- cubic ordered Zr₀.₂₅Ti₀.₇₅C in #221: PBEsol volume 11 Å³/atom
- Ba2Rh3Ir2B4 in Fmmm, wavelength: 633, thickness: 10: r²SCAN, for the best-conducting or the mean polarisation energy of the lowest plasmon for the best-conducting or the mean polarisation 13.11 eV
- orthorhombic NbNi₇Te₃ in #63: r²SCAN+rVV10 volume 17 Å³/atom
- Be in P63/mmc: PBEsol volume 8 Å³/atom; vs experiment: volume = 8.11 Å³/atom (diffraction)
- trigonal YGaN₂ in #156: PET-OMat-S (machine-learned potential) lowest optical phonon at the zone centre (negative if imaginary) 115.0 cm⁻¹
- Cl–Si(O)(O)–O–Si–Cl dimers at −0.5% strain: PBE strain and crowding energy 0.87 eV per dimer, ionisation energy 5.56 eV
- cubic RuCu₂Al in #225: PW91 density of states within about 0.2 eV of the Fermi level 0.625 states/eV per atom, mean Fermi velocity 3.757 10⁵ m/s, elastic constant C11 158.7 GPa, elastic constant C12 174.0 GPa, elastic constant C44 95.83 GPa
- LaMgSb in I4/mmm: r2SCAN net moment 0.0 μB/atom
- orthorhombic LuCuGe in #62: PBEsol volume 17 Å³/atom
- orthorhombic LiYRh₄B₄ in #22: r2SCAN net moment 0.0 μB/atom
- monoclinic Li₂PbZn₃Cl₁₂ in #14: rev-vdW-DF2 density 3.19 g/cm³, energy above competing phases 38 meV/atom
- rhombohedral PbPtSeTe in #160: LDA density of states within about 0.2 eV of the Fermi level 0.418 states/eV per atom, mean Fermi velocity 7.376 10⁵ m/s
- tetragonal YOCl in #129: HSE06+D3 theoretical least direct gap 6.38 eV, density 4.79 g/cm³, energy above competing phases -111 meV/atom
- trigonal CsAg₃Se₂ in #164: HSE06 volume 36 Å³/atom; vs experiment: CsAg3Se2 (C2/m): volume = 26.02 Å³/atom (diffraction)
- RaNi2Si2 in Cmcm: r²SCAN+rVV10 density 6.53 g/cm³, energy above competing phases -35 meV/atom, cohesive energy 4.75 eV/atom, states at Fermi level 0.31 per eV per atom
- zinc-blende Si₀.₅Ge₀.₅, (001)-plane biaxial strain: +1%, cell clamped out of plane: PBE hole mass (harmonic mean over directions) 0.138 m_e
- tetragonal TaSiSb in #129: r2SCAN net moment 0.0 μB/atom
- hexagonal NaCoPt₂O₆ in #193: r2SCAN energy of formation -1.0 eV/atom
- tetragonal SrLa₅Cd₂ in #123: linear response in PBEsol electron-phonon coupling λ 1.51
- La2SbAs in I41/amd: r2SCAN bulk modulus 61 GPa
- hexagonal Zr₄AsTe₃ in #187: PET-OMat, quasi-harmonic to first order (on a structure that the potential relaxed and DFT didn't) mean linear thermal expansion at 300 K by a learned potential 8.9 10⁻⁶/K, mean linear thermal expansion from 300 to 1000 K by a learned potential 9.2 10⁻⁶/K, mean Grüneisen parameter at 300 K by a learned potential 1.49, thermal expansion along a at 300 K by a learned potential 8.0 10⁻⁶/K, thermal expansion along b at 300 K by a learned potential 8.0 10⁻⁶/K, thermal expansion along c at 300 K by a learned potential 10.7 10⁻⁶/K
- AlN grown in a hydrogen ambient (10^−1 bar, 1100 °C, anion share 0.8) with Mg at a doping level of 10^16 cm⁻³ and given a post-growth anneal at 800 °C: r²SCAN (remark: hydrogen from H2 or its compound with the anion, whichever gives it the lower chemical potential; an upper limit) log10 of the compensating charge per cm³ 12
- 2H-WTe₂, 2D sheet, 3-layer stack: rev-vdW-DF2 cleavage energy 0.4 J/m2
- rutile (TiO₂): HSE06 net moment 0.0 μB/atom
- cubic VFe₂Cd in #225: PBEsol (remark: doubtful; without LO-TO splitting) top optical phonon 258 cm-1
- monoclinic PmLuO₃ in #8: PBEsol density 8.77 g/cm³
- tetragonal CsRuF₃ in #123: HSE06 theoretical band gap 2.8 eV
- trigonal Na₂F in #164: PBEsol (remark: doubtful) resistivity times mean free path, ρλ (along c) 416.5 10⁻¹⁶ Ω m²
- tetragonal MnO in #136: r2SCAN density 4.36 g/cm³, energy above competing phases 42 meV/atom, cohesive energy 4.90 eV/atom; vs experiment: MnO (Fm-3m): density = 5.39 g/cm³ (single crystal, 298 K); MnO (rock-salt, Fm-3m): cohesive energy = 4.75 eV per atom
- hexagonal ZrSe in #194, nonmagnetic calculation: r2SCAN volume 20 Å³/atom
- In2Sn in Fm-3m: r²SCAN+D3(BJ)-ATM volume 30 Å³/atom
- half-Heusler MgAuSn in F-43m: PBE density 8.17 g/cm³, energy above competing phases -41 meV/atom, cohesive energy 3.02 eV/atom, states at Fermi level 0.35 per eV per atom